Computed values

Q: What does HSE06 give for N on P's site next to Zn on Ga's site in zinc-blende GaP (F-43m)?
A: The E_bind (energy cost of separating the pair) for p-type limit, E_F = E_v is 0.20 eV, the E_bind (energy cost of separating the pair) for E_F = E_v + E_g/2 is 0.20 eV, the E_bind (energy cost of separating the pair) for n-type limit, E_F = E_c is 0.20 eV and the E_bind (energy cost of separating the pair) for neutral pair from neutral constituents is 0.20 eV.

Q: What does r2SCAN give for V3InC2 (vanadium indium carbide) (P6_3/mmc)?
A: The elastic constant C11 is 367 GPa, the elastic constant C12 is 71.0 GPa, the elastic constant C13 is 99.6 GPa, the elastic constant C33 is 337 GPa and the elastic constant C44 is 123 GPa.

Task: estimate the r²SCAN with HSE06 band edges result for a H interstitial defect (H_i) in chalcopyrite-type CuPN2 (remark: further charges may be stable).
Answer: ZPL position for hole capture by a center of charge -1 2.17 eV, Franck-Condon shift d_FC for capture of a hole by a center of charge -1 0.76 eV and free-to-bound emission peak (radiative hole capture, initial q = -1) 1.40 eV

Q: What does r2SCAN give for Ge2ON2 (Cmc2_1)?
A: The position of the strongest Raman peak is 211 cm⁻¹, the area % of the strongest Raman peak is 61, the absolute Raman efficiency of the dominant peak is 320 ×10⁻⁹ per cm per sr, the total Raman scattering efficiency is 530 ×10⁻⁹ per cm per sr and the isotropic average of the electronic dielectric tensor is 3.83.

Q: What does r²SCAN+rVV10 give for VMoSe2S2 (P-6m2)?
A: The V-site V_zz is -6.52 ×10²¹ V/m², the electric field gradient asymmetry η at the vanadium nucleus is 0.00, the V quadrupolar coupling constant C_Q (absolute value) is 8.20 MHz, the highest NQR transition frequency for V is 1.76 MHz, the Mo-site V_zz is -6.07 ×10²¹ V/m² and the electric field gradient asymmetry η at the molybdenum nucleus is 0.00.

Task: estimate the r2SCAN result for Y4Au3Sn (Pmm2).
Answer: width of the hyperbolic frequency range 0.00 eV and mean imaginary part of the interband dielectric function from 800 to 2500 nm 32

Q: What does r2SCAN give for CuGa5S8 (copper gallium sulfide) (C2)?
A: The conduction-band effective mass is 0.27 m_0.

Task: estimate the HSE06+SOC result for conduction electrons in magnesium antimonate (P4_2/mnm).
Answer: maximum power factor divided by relaxation time at 600 K 6.4 ×10¹⁰ W/(m K² s) and maximum power factor divided by relaxation time at 900 K 11 ×10¹⁰ W/(m K² s)

Q: What does r2SCAN give for Li6CuF12 (R-3)?
A: The Cu 3d orbital occupancy per atom is 8.5, the copper 3d band centre (filled states only, Fermi level at zero) is -5.26 eV, the F 2p orbital occupancy per atom is 5.6 and the fluorine 2p band centre (filled states only, Fermi level at zero) is -1.75 eV.

Task: estimate the r2SCAN result for a (0001) slab of Ta3Hg2C2 (tantalum mercury carbide) (R-3m).
Answer: γ_surf 0.56 J m-2

Task: estimate the r2SCAN result for calcium scandium germanate (Ia-3d).
Answer: Ca-projected mean phonon frequency 215 cm⁻¹, Sc-projected mean phonon frequency 297 cm⁻¹, Ge-projected mean phonon frequency 299 cm⁻¹ and O-projected mean phonon frequency 455 cm⁻¹

Q: What does r2SCAN give for Sc3Ru3Ge2As (P-62m)?
A: The Sc-site V_zz is -0.74 ×10²¹ V/m², the electric field gradient asymmetry η at the scandium nucleus is 0.69, the Sc quadrupolar coupling constant C_Q (absolute value) is 3.92 MHz, the highest NQR transition frequency for Sc is 0.797 MHz, the Ru-site V_zz is 8.23 ×10²¹ V/m² and the electric field gradient asymmetry η at the ruthenium nucleus is 0.57.

Q: What does r2SCAN give for rubidium hexafluorogermanate (P6_3mc)?
A: The volume is 16.3 Å^3/atom.
Measurements on Rb2GeF6 (P63mc) find a volume of 16.35 Å³/atom (diffraction).

Q: What does r²SCAN and HSE06 give for YRuO4 (yttrium ruthenium oxide) (P2_1/c)?
A: The clamped-ion dielectric permittivity ε(∞) is 7.10, the ionic permittivity is 24.0, the real part of the refractive index is 2.66, the birefringence Δn is 0.291, the reflectivity below the band gap is 0.206 and the optical polarizability is 11.5 Å³ per formula unit.

Task: estimate the r2SCAN result for tellurium dioxide (Fdd2) (+2% uniaxial strain along [010]).
Answer: volume 15.9 Å^3/atom
When unstrained TeO2 (P41212) is measured, the volume is 14.70 Å³/atom (diffraction).

Task: estimate the PET-MAD-S 1.6 (machine-learned potential) result for a Li atom occupying a Ta lattice site (Li_Ta) in Ta2GaC MAX phase (P6_3/mmc) (1 in 16).
Answer: substitution energy 1.06 eV